DFT results

monoclinic Al2Te5 [#12], hole transport by r2SCAN + SOC (remark: The undoped crystal's own electrons and holes change the coefficient by 10 μV/K or more up to 10¹⁸ per cm³ at 900 K, and the second set's often at heavier doping and lower temperature too. Those values hang on the gap, and on giving electrons and holes the same relaxation time. r2SCAN usually makes a gap too narrow. HSE06 gives these bands a gap of 1.38 eV) → Seebeck coefficient at 300 K (doping 1e+18 per cm³) 552 μV/K, Seebeck coefficient at 300 K (doping 1e+19 per cm³) 355 μV/K, Seebeck coefficient at 300 K (doping 1e+20 per cm³) 172 μV/K, Seebeck coefficient at 300 K (doping 1e+21 per cm³) 54 μV/K
hexagonal GaCdNd [#189], negative charge carriers (e⁻) by r2SCAN + SOC (remark: The undoped crystal's own electrons and holes change the coefficient by 10 μV/K or more up to 10²¹ per cm³ at 300 K, up to 10²¹ at 600 K and up to 10²¹ at 900 K, and the second set's often at heavier doping and lower temperature too. Those values hang on the overlap, and on giving electrons and holes the same relaxation time. r2SCAN can close a real gap. In the DFT code and without spin-orbit coupling, HSE06 gives these bands no gap) → Seebeck coefficient at 900 K (doping 1e+18 per cm³) -24 μV/K, Seebeck coefficient at 900 K (doping 1e+19 per cm³) -25 μV/K, Seebeck coefficient at 900 K (doping 1e+20 per cm³) -29 μV/K, Seebeck coefficient at 900 K (doping 1e+21 per cm³) -50 μV/K
rhombohedral HfNiTl2O6 [#146] by r2SCAN+U → energy above hull 79 meV/atom, density 9.84 g/cm³, formation energy with spin-orbit coupling -1.755 eV/atom
rhombohedral Sn2Pb2SeTe3 [#160], (0001) biaxial strain, ε = -0.5% by r2SCAN meta-GGA → energy relative to the unstrained cell 0.131 meV/atom, mean in-plane stress, positive in tension -0.207 GPa
BeAl2SiP4 [I-4] by HSE06 hybrid DFT → formation energy -0.58 eV per atom
orthorhombic AgCuSb2O4 [#31] by B3LYP (remark: doubtful) → theoretical smallest direct gap 1.702 eV
a-La2Si2O7, platinum at an interstitial site (Pt_i), mean value for the sites sampled by r2SCAN meta-GGA (remark: the same calculation in HSE06 failed its lab check; a learned potential made the glass) → transition level above valence band (+3/+2) 0.20 eV, transition level above valence band (+2/+1) 2.26 eV, transition level above valence band (+1/0) 1.55 eV, transition level above valence band (0/-1) 3.93 eV
tetragonal CuPb2O2Cl2 [#139] by r2SCAN+rVV10 → distance to the next valence band of its spin 0.39 eV
Mg5Zn3O8 [F222] by HSE06 hybrid DFT → theoretical widest gap near the Fermi level 4.549 eV, theoretical gap between filled and empty levels 4.549 eV
rhombohedral Re2Sr3O9 [#166] by r2SCAN meta-GGA → interband ε2 (3 eV) 0.24, interband ε2 (5 eV) 4.0
CaHgSn [P63mc] by r2SCAN meta-GGA → theoretical band gap with spin-orbit coupling 0.00 eV
monoclinic Yb3Cu3Te4O12Cl6 [#13] by HSE06 hybrid DFT → theoretical least direct gap 1.85 eV
tetragonal MgAg2GeTe4 [#121], using the K2MgGeTe4 cell parameters by PET-OMAD-S (machine-learned potential) → lowest optical phonon at the zone centre (negative if imaginary) -74.13 cm⁻¹
Ba3CaTc2O9 [P-3m1] by HSE06 hybrid DFT → theoretical band gap 1.40 eV
amorphous hafnium aluminum oxide (Hf0.82Al0.18O1.91) by r2SCAN+rVV10 (remark: a learned potential made the glass) → density 8.68 g/cm³
rhombohedral Al3Ba3As5 [#167], oxygen substitutional on arsenic (OAs), 18e (0.63, 0, 0.25) by r2SCAN+rVV10 with HSE06 band edges → zero phonon line (hole capture at charge -1) 1.20 eV, relaxation energy (hole capture at charge -1) 0.55 eV, mean phonon energy (hole capture at charge -1) 30 meV, lower bound on the Huang Rhys factor (hole capture at charge -1) 18.4, classical barrier to nonradiative capture (hole capture at charge -1) 0.20 eV, emission peak if radiative (hole capture at charge -1) 0.66 eV
a-SiB0.63C0.222 (density 2.315 g/cm³) by r2SCAN+rVV10 (remark: a learned potential made the glass) → Cahill-Pohl minimum thermal conductivity at 300 K 1.3 W/(m K), Cahill-Pohl minimum thermal conductivity at high temperature 1.8 W/(m K), longitudinal speed of sound 8.55 km/s, transverse speed of sound 5.10 km/s
MgIn2As2 [P63/mmc] by r2SCAN meta-GGA → mean Bader charge (Mg) 1.64 e, mean Bader charge (In) 0.60 e, mean Bader charge (As) -1.42 e
LiPbSb [P4/nmm] by r2SCAN+rVV10 → electron effective mass 0.17 electron masses
InGaAl2O6 [R-3], +1% uniaxial strain along [0001], other dimensions held by HISS → theoretical band gap 6.00 eV
Pd3Bi2S2 [C2/m] by r2SCAN meta-GGA → theoretical band gap with spin-orbit coupling 0.00 eV
orthorhombic NiMg2Na2H6 [#62], vacancy on the sodium sublattice (VNa), Wyckoff position 4c at (0.33, 0.25, 0.56), chemical potentials set by the host's decomposition phases by r2SCAN with HSE06 band edges → formation energy with Fermi level at valence band top (charge 0) 1.74 eV, formation energy with Fermi level at valence band top (charge -1) 1.83 eV
monoclinic Sn3O4 [#14] by r2SCAN+rVV10 (remark: without LO-TO splitting) → highest zone-center phonon 722 cm⁻¹; vs observed: Sn3O4 (monoclinic, P21/c): highest zone-centre phonon = 700 cm⁻¹ (film, 295 K, Raman)
orthorhombic AuLaBaS3 [#63] by r2SCAN+rVV10 → electron mass (along a) 0.68 m_e, electron mass (along c) 1.4 m_e, electron mass (along b) 1.6 m_e
monoclinic In4Rh2Ba3 [#12] by r2SCAN meta-GGA → elastic constant (C46) 6.3 GPa
LaErTe3 [Cmcm] by r2SCAN+rVV10 (remark: 4f levels left out) → theoretical band gap 0.26 eV
orthorhombic Pd4BaAs2 [#65] by r2SCAN meta-GGA → nearest neighbours (Pd–As) 2.45 Å, nearest neighbours (Ba–Pd) 3.47 Å
orthorhombic LaScO3 [Pnma], electrons by r2SCAN + SOC → Seebeck coefficient at 300 K (doping 1e+18 per cm³) -538 μV/K, Seebeck coefficient at 300 K (doping 1e+19 per cm³) -341 μV/K, Seebeck coefficient at 300 K (doping 1e+20 per cm³) -160 μV/K, Seebeck coefficient at 300 K (doping 1e+21 per cm³) -63 μV/K
KCuPO4·H2O [P21/c] by r2SCAN+U → nearest neighbours (H–O) 0.98 Å, nearest neighbours (P–O) 1.51 Å, nearest neighbours (Cu–O) 1.92 Å, nearest neighbours (K–O) 2.68 Å
Pd2B/F-terminated diamond(001) Schottky junction by r2SCAN with HSE06 band edges (remark: this method failed its lab check) → electron barrier 1.29 eV, hole barrier 4.01 eV
orthorhombic Al4Pu [#74] by r2SCAN meta-GGA → states at Fermi level with spin-orbit coupling 0.79 per eV per atom
tetragonal ZnIrMnTa [#119] by r2SCAN meta-GGA → log moment slope with log volume 0.75, hydrostatic bulk modulus 194 GPa